First-principles data

AcGeMoO6 [P312] by DFT-HSE06 → computed minimum direct energy gap 2.06 eV
CdIn2GeN4 [I-42m] by DFT-HSE06 → computed minimum direct energy gap 1.15 eV, computed band gap in the presence of spin-orbit coupling 1.16 eV
Na2ScCl5 [Cmcm] by DFT-HSE06 → computed minimum direct energy gap 5.18 eV, computed band gap in the presence of spin-orbit coupling 5.08 eV
MgZrN2 (magnesium zirconium nitride) [I41/amd] by DFT-HSE06 → computed minimum direct energy gap 1.60 eV, computed band gap in the presence of spin-orbit coupling 1.57 eV
GaAlGe2Si4Te2 [R3m] by DFT-HSE06 → computed minimum direct energy gap 1.59 eV
CaAgVO4 (calcium silver vanadium oxide) [P21/m] by DFT-HSE06 → computed minimum direct energy gap 4.42 eV, computed band gap in the presence of spin-orbit coupling 4.30 eV
BaCr2O6 [Cmcm] by r2SCANh → computed minimum direct energy gap 3.04 eV, computed band gap in the presence of spin-orbit coupling 2.98 eV, crystal density 4.36 g/cm³, energy relative to competing phases 70 meV/atom
Ba3CaTe4 [Cmmm] by DFT-HSE06 → computed minimum direct energy gap 2.24 eV, computed band gap in the presence of spin-orbit coupling 1.93 eV, computed minimum direct band gap with spin-orbit coupling 1.95 eV
orthorhombic terbium orthochromite by r2SCAN+U (remark: 4f levels left out) → computed minimum direct energy gap 3.04 eV; vs experiment: optical gap 3.27 eV (from a Tauc plot for a direct gap, at an unstated temperature, by diffuse reflectance, on a powder)
BaAsS3 [P21/c] by DFT-HSE06 → computed minimum direct energy gap 3.35 eV, computed band gap in the presence of spin-orbit coupling 3.26 eV
BaBS3 [P1] by GW (G0W0 from r2SCAN) → computed minimum direct energy gap 3.21 eV, quasiparticle weight at the valence band maximum 0.77, renormalisation factor Z at the conduction-band minimum 0.80, computed band gap in the presence of spin-orbit coupling 3.18 eV, computed minimum direct band gap with spin-orbit coupling 3.21 eV
Li2SrSiSe4 [I-42m] by DFT-r2SCAN → computed minimum direct energy gap 2.38 eV
Nd2ThPN5 [I4/mcm] by DFT-HSE06 (remark: 4f levels left out) → computed minimum direct energy gap 2.21 eV, computed band gap in the presence of spin-orbit coupling 2.13 eV, computed minimum direct band gap with spin-orbit coupling 2.19 eV
RbKPtP2 (rubidium potassium platinum phosphide) [Cmcm] by DFT-HSE06 → computed minimum direct energy gap 1.26 eV, computed band gap in the presence of spin-orbit coupling 1.18 eV, computed minimum direct band gap with spin-orbit coupling 1.20 eV
C7H5O2I [P21] by DFT-HSE06 → computed minimum direct energy gap 3.05 eV, computed band gap in the presence of spin-orbit coupling 2.98 eV, computed minimum direct band gap with spin-orbit coupling 3.03 eV
Ga4SnS7 (gallium tin sulfide) [Pc] by DFT-r2SCAN → computed minimum direct energy gap 2.91 eV, computed band gap in the presence of spin-orbit coupling 2.70 eV; vs experiment: band gap 3.1 eV (monoclinic)
LiZn2Ga5P8H4 [I-4m2] by r2SCANh → computed minimum direct energy gap 2.17 eV, computed band gap in the presence of spin-orbit coupling 2.15 eV, crystal density 3.57 g/cm³, energy relative to competing phases 51 meV/atom
Rb3KCu2Sb2 (rubidium potassium copper antimonide) [Pm] by DFT-HSE06 → computed minimum direct energy gap 1.87 eV, computed band gap in the presence of spin-orbit coupling 1.82 eV, computed minimum direct band gap with spin-orbit coupling 1.86 eV
Ta3O7F [Cmmm] by DFT-HSE06 → computed minimum direct energy gap 4.43 eV
Ba5Ag2F12 (barium silver fluoride) [C2/m] by DFT-HSE06 → computed minimum direct energy gap 4.62 eV, computed band gap in the presence of spin-orbit coupling 4.56 eV
BaCuScS3 (barium copper scandium sulfide) [Cmcm] by DFT-HSE06 → computed minimum direct energy gap 1.99 eV, computed band gap in the presence of spin-orbit coupling 1.76 eV; vs experiment: band gap 2.06 eV (powder, diffuse reflection spectroscopy)
K3Sr(CO3)(PO4) [P21/m] by DFT-HSE06 → computed minimum direct energy gap 5.96 eV, computed band gap in the presence of spin-orbit coupling 5.95 eV
TlNdS2 (thallium neodymium sulfide) [R-3m] by GW (G0W0 from r2SCAN) (remark: 4f levels left out) → computed minimum direct energy gap 3.50 eV, quasiparticle weight at the valence band maximum 0.77, renormalisation factor Z at the conduction-band minimum 0.80, computed band gap in the presence of spin-orbit coupling 2.73 eV, computed minimum direct band gap with spin-orbit coupling 3.48 eV
betaII-lithium zinc orthosilicate by DFT-HSE06 → computed minimum direct energy gap 5.92 eV, computed band gap in the presence of spin-orbit coupling 5.88 eV